r2SCAN run on La₃Mg₃Pd₂Pt (P-62m, no. 189) finished: formation energy = -0.75 eV/atom
r2SCAN+rVV10 run on Cs₂Ni₃Se₄ (Fmmm, no. 69) finished: formation energy = -0.78 eV/atom
r2SCAN+rVV10 run on C₈H₁₈N₄O₅ (C2, no. 5) finished: formation energy = -0.35 eV/atom
r2SCAN+U run on BaLa3Cr3TiO12 (Pmmm) finished: formation energy = -3.23 eV/atom
rev-vdW-DF2 run on Ac₂O₂Te₅ (Cmcm, no. 63) finished: formation energy = -1.62 eV/atom
rev-vdW-DF2 run on BeAlB₄ (Cmcm, no. 63) finished: formation energy = -0.07 eV/atom
r2SCAN run on K3OsNb2O9 (P4/mmm) finished: formation energy = -2.33 eV/atom
vdW-DF2 run on Sn₂TiTe₆ (C2/m, no. 12) (remark: doubtful: it includes the strain energy of another functional's geometry) finished: formation energy = -0.13 eV/atom
r2SCAN run on La2PdO2 (I4/mmm) finished: formation energy = -2.66 eV/atom
PET-OMat-S (machine-learned potential) run on Ru₂PtGa₄ (I4/mmm, no. 139) finished: formation energy = -0.35 eV/atom
r2SCAN run on Th₅Fe₄OsC₅H₅ (P4₂/m, no. 84) finished: formation energy = -0.34 eV/atom
r2SCAN run on Nb₃Mo₂Ru (P4/mmm, no. 123) finished: formation energy = -0.22 eV/atom
r2SCAN+rVV10 run on Hf2Zr3P2Te4 (R-3m) finished: formation energy = -1.23 eV/atom
r2SCAN+rVV10 run on SrLaAgSe3 (Pnma) finished: formation energy = -1.80 eV/atom
r2SCAN run on Ti7Rh (Immm) finished: formation energy = -0.20 eV/atom
optB88-vdW run on IrPtAl2 (Pmmm) finished: formation energy = -0.95 eV/atom
r2SCAN+SOC run on AuCuIn₂Te₄ (I-42m, no. 121) finished: formation energy = -0.32 eV/atom
r2SCAN run on K₂Cu₂GeS₄ (P2/c, no. 13) finished: formation energy = -0.82 eV/atom
SevenNet-0 (machine-learned potential) run on Sc₂GeSe₄ (Fd-3m, no. 227) finished: formation energy = -1.24 eV/atom
r2SCAN-L run on Sc₄Nb₄BiAs₃ (Amm2, no. 38) (remark: doubtful: it includes the strain energy of another functional's geometry) finished: formation energy = -0.73 eV/atom
r2SCAN run on SnNb₃(PO₄)₆ (R3, no. 146) finished: formation energy = -2.52 eV/atom
LDA run on BaNi₁₂B₆ (R-3m, no. 166) finished: formation energy = -0.38 eV/atom
r2SCAN run on hexagonal copper(II) selenide finished: formation energy = -0.18 eV/atom; vs measured: formation enthalpy = -39.6 kJ/mol (at 298 K, by calorimetry)
r2SCAN+rVV10 run on Cs₃Ho₂TmSe₆ (C2/m, no. 12) finished: formation energy = -2.04 eV/atom
r2SCAN+rVV10 run on RbAsBr₄ (Cmcm, no. 63) finished: formation energy = -0.97 eV/atom
r2SCAN run on Ti₂VNi₂Al₅ (P4/mbm, no. 127) finished: formation energy = -0.46 eV/atom
SCAN run on CuCdGaS₃ (Cm, no. 8) (remark: doubtful: it includes the strain energy of another functional's geometry) finished: formation energy = -0.71 eV/atom
r2SCAN run on SrMgPt2Zn2 (P-3m1) finished: formation energy = -0.74 eV/atom
r2SCAN+D3(BJ) run on C₆H₈As₂O₄ (P2₁/c, no. 14) finished: formation energy = -0.31 eV/atom
r2SCAN run on Sc₄Ir₃Hg₃ (P4/mmm, no. 123) finished: formation energy = -0.77 eV/atom
r2SCAN+rVV10 run on In₄I₄Br (C2/m, no. 12) finished: formation energy = -0.49 eV/atom
HSE06 run on CuAu-ordered copper gallium sulfide (P-4m2, no. 115) (remark: doubtful: it includes the strain energy of another functional's geometry) finished: formation energy = -0.70 eV/atom